Compound  Space group  System  Functional  Result  experiment
monoclinic SrV2MoO8  C2/m  -  PBEsol+DMFT  calculated E_gap 0.0 eV  -
tetragonal inverse spinel zinc germanate  -  -  r2SCAN meta-GGA  bulk elastic modulus 187 GPa  Zn2GeO4 (R-3): bulk modulus 117.8 GPa (powder, 295 K, synchrotron X-ray diffraction in a diamond anvil cell)
rhombohedral europium oxyfluoride  -  -  r2SCAN meta-GGA  electron effective mass m* 12.00 m_e  -
ScZr3Zn8  P3m1  -  r2SCAN meta-GGA  V/N 17 Å^3/atom  -
Tl4U3PuSe8  R-3m  -  r2SCAN+rVV10  μ_0M 0.34 T; spin polarisation at the Fermi level 100 %  -
B1 yttrium nitride  -  on the r2SCAN structure  DD-RSH-CAM with spin-orbit coupling  calculated E_gap 1.1 eV  band gap 1.5 eV
orthorhombic lanthanum borate  Cmcm  -  r2SCAN meta-GGA  E_form -3.3 eV per atom  -
tetragonal Li2SrPbO4  I-42m  -  r2SCAN meta-GGA  E_g (r2SCAN, no SOC) 2.09 eV  -
trigonal Co2AgCuAl6  P3m1  at 12 GPa  r2SCAN-L  DOS within ~0.2 eV of E_F 0.338 states/eV per atom  -
orthorhombic Sn3Si4Ge7  Imm2  -  HSE06 hybrid DFT  calculated largest E_g near the Fermi energy 0.551 eV; calculated energy separation between the highest filled and lowest empty states 0.551 eV  -
orthorhombic Cs2NaScP2  Ibam  at 600 K  r2SCAN+rVV10  upper cut-off frequency enclosing 50% of the integrated spectral thermal conductivity κ(ω) for 100 nm grains 45 cm^-1; upper cut-off frequency enclosing 90% of the integrated spectral thermal conductivity κ(ω) for 100 nm grains 174 cm^-1  -
monoclinic Sn3Se2S2  C2/m  at 300 K  r2SCAN+rVV10  κ_lat (a axis) 1.4 W/(m·K); κ_lat (b axis) 4.3 W/(m·K); κ_ph ∥ c 1.0 W/(m·K)  -